DFT results

Calculations on SnGa2Sc (space group P4/mmm) with r²SCAN yield an E_above_hull of 92 meV atom⁻¹, a cohesive energy (E_coh) of 3.62 eV/atom, an electronic DOS g(EF) of 0.47 per eV per atom, a band-structure Sommerfeld coefficient γ_band of 4.40 mJ/(mol K²), a crystal density of 6.47 g/cm³ and an energy of formation including the spin-orbit interaction of -0.376 eV/atom.

In experiments on CaH2 (Pnma), the heat capacity is 41 J/(mol K) (298.15 K). Calculations on cotunnite-type CaH2 (space group Pnma) with r²SCAN yield a constant-volume heat capacity (Cv, 50 K) of 5.1 J/(mol K), a constant-volume heat capacity (Cv, 100 K) of 15.0 J/(mol K), a constant-volume heat capacity (Cv, 200 K) of 26.4 J/(mol K), a constant-volume heat capacity (Cv, 298 K) of 37.8 J/(mol K), a constant-volume heat capacity (Cv, 600 K) of 59.4 J/(mol K) and a constant-volume heat capacity (Cv, 1000 K) of 68.4 J/(mol K).

With r²SCAN, we obtain for AlCu2Ag (space group P-6m2) a minimum optical phonon frequency ω_min at the Γ point (imaginary modes negative) of 68.69 1/cm, a linear CTE α_avg (300 K) of 16.87 10⁻⁶/K, a basal-plane linear expansion coefficient α⊥ at 300 K of 16.99 10⁻⁶/K, an αc at 300 K of 16.62 10⁻⁶/K, an average Grüneisen parameter at 300 K of 2.285 and an isobaric heat capacity at 300 K of 97.36 J/(mol K).

Measurements on MoO2 (P42/mnm) find a volume of 11.02 Å³/atom (diffraction). Measurements on MoO2 (P21/c) find a heat capacity of 56.01 J/(mol K) (298.15 K, evaluated compilation). Measurements on MoO2 (rutile-type) find a density of 6.47 g/cm³. Calculations on rutile MoO2 (space group P42/mnm) with r²SCAN+U yield an average atomic volume at 300 K of 11.65 A^3/atom, a ρ(300 K) of 6.08 g/cm³, a bulk modulus without zero-point or thermal effects of 242 GPa, a bulk modulus B at 0 K of 236 GPa, a bulk modulus B at 300 K of 235 GPa and a Cp(300 K) of 57.9 J/(mol K).

With r²SCAN, we obtain for Y4HfZn5 (space group P4/mmm) an E_above_hull of 35 meV atom⁻¹, a cohesive energy (E_coh) of 3.35 eV/atom, an electronic DOS g(EF) of 0.83 per eV per atom, a band-structure Sommerfeld coefficient γ_band of 19.6 mJ/(mol K²), a crystal density of 6.64 g/cm³ and an energy of formation including the spin-orbit interaction of -0.334 eV/atom.

Calculations on MgSn2 (space group R-3m) with GGA-PBEsol yield a minimum optical phonon frequency ω_min at the Γ point (imaginary modes negative) of 127.0 1/cm, a linear CTE α_avg (300 K) of 15.63 10⁻⁶/K, an average Grüneisen parameter at 300 K of 1.305, an isobaric heat capacity at 300 K of 74.31 J/(mol K) and an entropy at 298.15 K of 131.88 J/(mol K).

Calculations on Ni5AsTe2 (space group I4/mmm) with PBEsol+DMFT yield a Sommerfeld coefficient γ of 16.272 mJ/(mol K²).

With r²SCAN, we obtain for IrRuCoW (space group Pmmm) an E_above_hull of 115 meV atom⁻¹, a cohesive energy (E_coh) of 6.62 eV/atom, an electronic DOS g(EF) of 0.48 per eV per atom, a band-structure Sommerfeld coefficient γ_band of 4.52 mJ/(mol K²), a crystal density of 16.56 g/cm³ and an energy of formation including the spin-orbit interaction of -0.087 eV/atom.